Formula	Space group	System	Method	Remark	Result	observed
cobalt disulfide	Pa$\bar{3}$	-	vdW-DF-cx	-	average volume per atom 13.4 Å³ per atom	volume = 14.16 Å³/atom (295 K, diffraction)
Zr$_3$IrAu$_2$Zn$_3$	P$\bar{6}$2m	-	DFT (r2SCAN)	-	electronic density of states N(E$_F$) with SO coupling 0.47 per eV per atom	-
rubidium molybdenyl iodate	Pna2$_1$	H at an interstitial site (H$_{i}$), chemical potential limit: equilibrium with host decomposition phases	r²SCAN with HSE06 band edges	-	formation energy in the +1 charge state with the Fermi level at the valence band maximum -1.24 eV; formation energy in the 0 charge state with the Fermi level at the valence band maximum 1.46 eV	-
CaCd5Cl12	C2/m	-	r²SCAN+rVV10	-	energy above the convex hull 11 meV per atom; E$_{coh}$ 3.02 eV atom⁻¹; ρ 3.78 g cm⁻³	-
RbCdGeAs$_2$	P$\bar{1}$	-	hybrid DFT (HSE06)	-	calculated band-gap energy 1.35 eV	-
HfCo$_6$Si$_4$	P$\bar{6}$m2	-	DFT (r2SCAN)	-	C11 359 GPa; C12 132 GPa; C13 153 GPa; C33 354 GPa; C44 136 GPa	-
Mg$_2$Ni$_2$Ta$_2$O$_9$	P$\bar{3}$c1	-	r²SCAN+U	-	calculated direct band gap 3.99 eV; calculated E$_g$ (with SOC) 3.92 eV	-
Ba$_2$OsBiO$_6$	R$\bar{3}$	under 3 GPa	DFT (r2SCAN)	not the ground state	largest atomic spin magnetic moment 1.616 μB	-
AmAgZnP$_2$	P3m1	-	DFT (r2SCAN)	-	first-neighbor distance r(Ag–P) 2.52 angstrom; first-neighbor distance r(Zn–P) 2.52 angstrom; first-neighbor distance r(Am–P) 2.86 angstrom	-
V$_5$Ru	Cmmm	+0.75% (100) biaxial strain	PET-OMAD-S (machine-learned potential)	-	lowest optical phonon frequency at Γ (imaginary shown as negative) 206.0 cm⁻¹	-
CuBe2GaSe4	I-42m	-	DFT (r2SCAN)	signs depend on the cell's orientation	SHG tensor component d$_{14}$ 7.84 pm/V	-
Er3Al5O12	Ia-3d	-	DFT (r2SCAN)	4f levels left out	energy above the convex hull 0.0 meV per atom; ρ 6.48 g cm⁻³	density = 6.43 g/cm³ (garnet)